First-principles data

NpOs2 [Fd-3m] / PBEsol+SOC / net magnetic moment 0.00 μB/atom; vs experimental value: saturation moment per atom 0.1467 μB (bulk magnetization)
jacobsite (MnFe₂O₄), (310) surface plane / r2SCAN+U / surface energy 1.44 J/m2
Fr₂TlCrF₆ [Fm-3m] / r2SCAN with spin–orbit coupling / spin magnetisation 0.18 T
Ca₂GaBiAs [P2₁/m] / DFT-HSE06 / computed band gap with spin-orbit coupling 0.00 eV
ZrTi₂Co [Cmcm] / DFT-r2SCAN / net magnetic moment 0.00 μB/atom
MgTiRu₂ [P4/mmm], in the unit cell of MgVRu₂ / WC / density of states within about 0.2 eV of the Fermi level 0.946 states/eV per atom / mean Fermi velocity 3.882 10⁵ m/s
InAl₄Sb₅ [Imm2], +3% (001) biaxial strain / DFT-PBEsol / energy relative to the unstrained cell 12.02 meV/atom / mean in-plane stress, positive in tension 2.061 GPa
Ti₆FeP₂ [P-62m] / DFT-r2SCAN / electrons per atom (filled shells, Ti 3d) 3.0 / band centre from the Fermi level (filled shells, Ti 3d) -1.65 eV / electrons per atom (filled shells, Fe 3d) 6.9 / band centre from the Fermi level (filled shells, Fe 3d) -2.00 eV / electrons per atom (filled shells, P 3p) 3.9 / band centre from the Fermi level (filled shells, P 3p) -4.18 eV